{"compound": "PbO", "space_group": "P4/nmm", "method": "r2SCAN", "theoretical density [g cm⁻³]": 8.74, "energy relative to the most stable decomposition products [meV atom⁻¹]": -196, "E_coh [eV per atom]": 4.08, "experimental value": "density 9.35 g/cm³ (litharge (tetragonal)), cohesive energy 3.4214 eV per atom (red, 0 K)"}
{"compound": "CaRuZn", "space_group": "Imma", "method": "r2SCAN", "ρλ along the worst axis [×10⁻¹⁶ Ω m²]": 21.1}
{"compound": "monoclinic RbCoCrF6", "space_group": "C2/m", "method": "r2SCAN+U", "Curie transition temperature [K]": 12, "mean-field ordering temperature [K]": 26, "Curie–Weiss θ [K]": -33, "bandwidth of spin-wave excitations [meV]": 6.4}
{"compound": "Zr2GeO6", "space_group": "I41/a", "method": "r2SCAN", "magnetic moment [μ_B/atom]": 0.00}
{"compound": "hexagonal BaAgP", "space_group": "P-6m2", "method": "r2SCAN+rVV10", "bulk modulus B_0 [GPa]": 59}
{"compound": "triclinic Zn2Fe(PO4)2", "space_group": "P-1", "method": "r2SCAN+U", "average Zn Bader charge [e]": 1.41, "average Fe Bader charge [e]": 1.58, "average P Bader charge [e]": 3.88, "average O Bader charge [e]": -1.52}
{"compound": "hexagonal BaRh6Sb4", "space_group": "P-6m2", "method": "r2SCAN", "Ba 5d PDOS at E_F (states/eV/Ba atom)": 0.33, "Rh 4d PDOS at E_F (states/eV/Rh atom)": 0.68, "Sb 5s PDOS at E_F (states/eV/Sb atom)": 0.030, "Sb 5p PDOS at E_F (states/eV/Sb atom)": 0.31}
{"compound": "D019 Ni3In", "system": "In 3d core level, reference: indium, in space group 139", "method": "r2SCAN", "XPS binding energy referenced to E_F [eV]": 443.29, "core-level ΔE_b [eV]": -0.61, "initial-state term of the binding energy shift ΔE_B [eV]": -0.68, "relaxation contribution to the binding energy shift [eV]": 0.07}
{"compound": "SiO2-Al2O3-B2O3 glass (molar ratio 72.6:24.2:3.2)", "method": "r2SCAN+rVV10", "remark": "a learned potential made the glass; this method failed its lab check; its conductivities tend to be low", "thermal conductivity at 100 K from Allen-Feldman theory [W/m·K]": 0.450, "thermal conductivity at 150 K from Allen-Feldman theory [W/m·K]": 0.635, "thermal conductivity at 200 K from Allen-Feldman theory [W/m·K]": 0.766, "thermal conductivity at 250 K from Allen-Feldman theory [W/m·K]": 0.862, "thermal conductivity at 400 K from Allen-Feldman theory [W/m·K]": 1.03, "thermal conductivity at 500 K from Allen-Feldman theory [W/m·K]": 1.09}
{"compound": "tetragonal Cs3Sn2Br7", "space_group": "I4/mmm", "method": "r2SCAN+rVV10", "electron eff. mass (ab plane) [mₑ]": 0.17, "conduction-band effective mass along c [mₑ]": 8.4}
{"compound": "orthorhombic Sc6NbIn5", "space_group": "Cmmm", "method": "r2SCAN", "imaginary dielectric function ε_2 (interband only) at 3 eV": 15, "imaginary dielectric function ε_2 (interband only) at 5 eV": 7.8}
{"compound": "orthorhombic YTaN2O", "space_group": "Ima2", "method": "PBEsol", "bulk modulus B_0 [GPa]": 224}
{"compound": "tetragonal Mn6Zn2CN", "space_group": "P4/mmm", "method": "r2SCAN", "zinc site moment [μB]": -0.06, "carbon site moment [μB]": -0.23, "nitrogen site moment [μB]": 0.03}
{"compound": "tetragonal LaBiCu2O2Se2", "space_group": "P4mm", "method": "r2SCAN", "shear modulus G [GPa]": 28.4, "E-modulus [GPa]": 76.4, "transverse contraction ratio": 0.34, "theoretical density [g cm⁻³]": 7.78, "B [GPa]": 79.7, "Ranganathan–Ostoja-Starzewski anisotropy index": 1.3}
{"compound": "cubic cesium cadmium chloride", "space_group": "Pm-3m", "method": "r2SCAN+rVV10", "root-mean-square displacement of Cs along one axis at 298 K [angstrom]": 0.153, "root-mean-square displacement of Cd along one axis at 298 K [angstrom]": 0.105, "root-mean-square displacement of Cl along one axis at 298 K [angstrom]": 0.159}
{"compound": "tetragonal Er2MgGe2", "space_group": "P4/mbm", "method": "r2SCAN", "unscreened plasma energy ħω_pl [eV]": 2.8, "rms Fermi velocity √⟨v_F²⟩ [×10⁶ m/s]": 0.53, "electron–phonon coupling-weighted log-average phonon energy ħω_log [meV]": 16, "λ-weighted rms phonon frequency √⟨ω²⟩ [meV]": 18, "λ⟨(ħω)²⟩ [meV²]": 65, "λ-weighted median phonon energy [meV]": 16}
{"compound": "orthorhombic lanthanum gallate", "space_group": "Pnma", "method": "HSE06", "HSE06 minimum same-k energy spacing from the lowest conduction band to the next near the conduction band minimum (up to 5 eV) [eV]": 0.69}
{"compound": "Fe3Ni7", "space_group": "C2/m", "system": "+1.5% biaxial strain in the (001) plane", "method": "PBEsol", "remark": "doubtful: the average over energy may be far from the value at the Fermi level itself, and can even change the other way", "density of states within about 0.2 eV of the Fermi energy [states/eV per atom]": 0.863}
{"compound": "Sr2IrPd3Sb4", "space_group": "P-4m2", "method": "r2SCAN", "per-atom electron population of the occupied Ir(5d) states": 8.3, "DOS-weighted average of E − E_F over occupied Ir 5d states [eV]": -2.51, "per-atom electron population of the occupied Pd(4d) states": 9.4, "DOS-weighted average of E − E_F over occupied Pd 4d states [eV]": -3.44, "per-atom electron population of the occupied Sb(5s) states": 1.7, "DOS-weighted average of E − E_F over occupied Sb 5s states [eV]": -9.86}
{"compound": "36H-silicon carbide", "method": "r2SCAN", "V/N [Å³ per atom]": 10.3, "experimental value": "volume 10.33 Å³/atom (diffraction)"}
{"compound": "monoclinic Rb2Cr2UTe6", "space_group": "C2/m", "method": "r2SCAN+rVV10", "computed E_g^dir [eV]": 0.38, "bandgap calculated with spin–orbit coupling (SOC) [eV]": 0.13}
{"compound": "rhombohedral Ba2IrAl", "space_group": "R3m", "method": "r2SCAN+rVV10", "E_exf per unit area [meV/Å²]": 35.2, "energy cost per atom of exfoliating a layer [meV atom⁻¹]": 143, "single-layer work function Φ [eV]": 2.46, "geometric thickness of one layer (without vdW radii) [angstrom]": 4.34, "relaxation strain of the exfoliated layer [%]": 1.1}
{"compound": "orthorhombic W2B3", "space_group": "Cmcm", "method": "r2SCAN", "V/N [Å³ per atom]": 9.4}
{"compound": "tetragonal Sr2Cu4SnSb3", "space_group": "P-4m2", "method": "r2SCAN", "imaginary dielectric function ε_2 (interband only) at 3 eV": 17, "imaginary dielectric function ε_2 (interband only) at 5 eV": 6.5}
{"compound": "EuTc2O8", "space_group": "P-3m1", "method": "r2SCAN+U", "average spin moment per Eu atom including induced moments [μB]": 6.99}
{"compound": "tetragonal V2CoPtH", "space_group": "P4/mmm", "method": "r2SCAN", "L* value": 83, "CIELAB a*": -1, "b* value": 0.00, "C*_ab": 1}
{"compound": "tetragonal Sc3MgCo2", "space_group": "P4/mmm", "method": "r2SCAN", "bulk modulus B_0 [GPa]": 72}
{"compound": "famatinite Cu3SbS4", "system": "V_Cu migration, path: the easiest", "method": "r2SCAN on a learned potential's paths", "migration energy barrier [eV]": 0.93}
{"compound": "zinc-blende gallium nitride", "method": "r2SCAN+rVV10", "ΔE_f [eV per atom]": -0.71, "experimental value": "GaN (P63mc): formation enthalpy -100 kJ/mol, or -0.54 eV/atom"}
{"compound": "Cs2PtPo2", "space_group": "Immm", "method": "r2SCAN shifted to the HSE06 gap with spin–orbit coupling", "a-axis refractive index at 589 nm": 4.14, "index of refraction along b at a wavelength of 589 nm": 3.08, "refractive index n_c at 589 nm": 2.44}
{"compound": "orthorhombic Sc2TeSe2", "space_group": "Immm", "system": "electrons", "method": "HSE06 with spin–orbit coupling", "600 K Seebeck coefficient when doped to 1e+18 carriers per cubic centimeter [μV K⁻¹]": -629, "600 K Seebeck coefficient when doped to 1e+19 carriers per cubic centimeter [μV K⁻¹]": -432, "600 K Seebeck coefficient when doped to 1e+20 carriers per cubic centimeter [μV K⁻¹]": -243, "600 K Seebeck coefficient when doped to 1e+21 carriers per cubic centimeter [μV K⁻¹]": -86}
{"compound": "cubic Ca2Ir2O7", "space_group": "Fd-3m", "method": "r2SCAN", "theoretical density [g cm⁻³]": 7.24, "energy relative to the most stable decomposition products [meV atom⁻¹]": -13, "E_coh [eV per atom]": 5.28, "Fermi-level density of states [per eV per atom]": 0.44}